DFT results

Compound  Space group  System  Functional  Remark  Result  measured
monoclinic C₁₈Br₂F₁₀N₂S₂  P2₁/c  under 2 GPa  HSE06+D3  -  lattice parameter along the a axis 9.660 Å; lattice constant b 15.15 Å; cell length c 6.099 Å; density ρ 2.489 g/cm^3; mean NN distance 1.386 Å; shortest bond length from F to its first coordination sphere 1.325 Å  -
tetragonal Ca₃Ga₂O₆ (calcium gallium oxide)  I4/mmm  N_{O} center (2-fold site), x_N = 8.33%  r²SCAN  -  lattice parameter along the a axis 3.776 Å; cell length c 19.05 Å; average distance from the dopant site to its nearest neighbor 1.904 Å; per-atom volume change ΔV/V0 1.021 %  -
triclinic Cu₃Nb₂O₈ (copper niobium oxide)  P1̄  -  PBEsol  not the ground state  lattice parameter along the a axis 5.184 Å; lattice constant b 5.431 Å; cell length c 6.006 Å  a = 5.183, b = 5.486, c = 6.014 Å (triclinic, Cu3NbTaO8 type, 300 K, single crystal X-ray diffraction, on the paper's own axes)
21H-SiC  P3m1  +2% biaxial strain in the (0001) plane  HSE06  -  lattice parameter along the a axis 3.135 Å; cell length c 52.56 Å; density ρ 3.124 g/cm^3; mean NN distance 1.890 Å; shortest bond length from C to its first coordination sphere 1.888 Å; longest C bond length in the first coordination shell 1.913 Å  unstrained SiC (4H, P63mc): density 3.16 g/cm³; unstrained SiC (α, 19-layer, P3m1): a = 3.073, c = 47.75 Å